Calculated properties

Q: What does DFT-PBEsol give for Cs₂BaCaZnSe₄ in #8 (+1% biaxial strain in the (010) plane) (remark: without LO-TO splitting)?
A: The highest phonon wavenumber at q = 0 (without LO–TO splitting) is 257 cm^-1.

When Hf3Ge2 (P4/mbm) is measured, the resistivity is 110 μΩ cm (polycrystal, 293 K, four-probe).
Q: What does DFT-r2SCAN give for Hf3Ge2 in P4/mbm?
A: The intrinsic resistivity at 300 K is 45.0 micro-ohm cm.

Q: What does PET-OMat-S (machine-learned potential) give for La6P2SbAs3 in Cm?
A: The atomic volume is 29.9 Å^3/atom.

Task: estimate the DFT-HSE06 result for the Ba₃Cr₂WO₉(10-12) surface in #194 (terminated by Ba (out of BaO₂), with a half-occupied layer of Ba, 2 O (out of BaO₂), Cr, 2 O, O, Ba, Cr₂W₂O₈, Ba, O, 2 O, Cr and BaO₂ beneath, from the bulk band edges).
Answer: VBM depth below vacuum 4.30 eV

Q: What does HSE06@PBE give for a neutral Zr-on-Hf antisite (ZrHf) (next to 3 S and 3 Se) in Hf₂ZrS₂Se₄ in #156 (36-atom cell)?
A: The calculated largest eigenvalue gap in the neighborhood of the Fermi level is 1.227 eV and the calculated energy separation between the highest filled and lowest empty states is 1.227 eV.

Task: estimate the DFT-r2SCAN result for Gd2OSeF2 in P63/m (at 300 K).
Answer: cubic force at classical thermal amplitudes (% of harmonic) 15, four-phonon percentage of the total scattering rate of heat-carrying phonons 5 and percentage contribution of tunneling to thermal conductivity 11

Task: estimate the r²SCAN+rVV10 result for C₁₀H₁₀Br₂Cl₄CuN₂ in #15.
Answer: effective hole mass along a direction 3° from the a axis 15 m_0 and hole effective mass along b 40 m_0

Q: What does DFT-r2SCAN give for Dy2Rh3Ge5 in Ibam?
A: The Rh–Ge nearest-neighbor distance is 2.37 Å and the Dy–Ge nearest-neighbor distance is 2.96 Å.